## MnNi3 (Pm-3m, Z = 1, diffraction)
Lab-measured results
volume of the unit cell: 46.38 Å³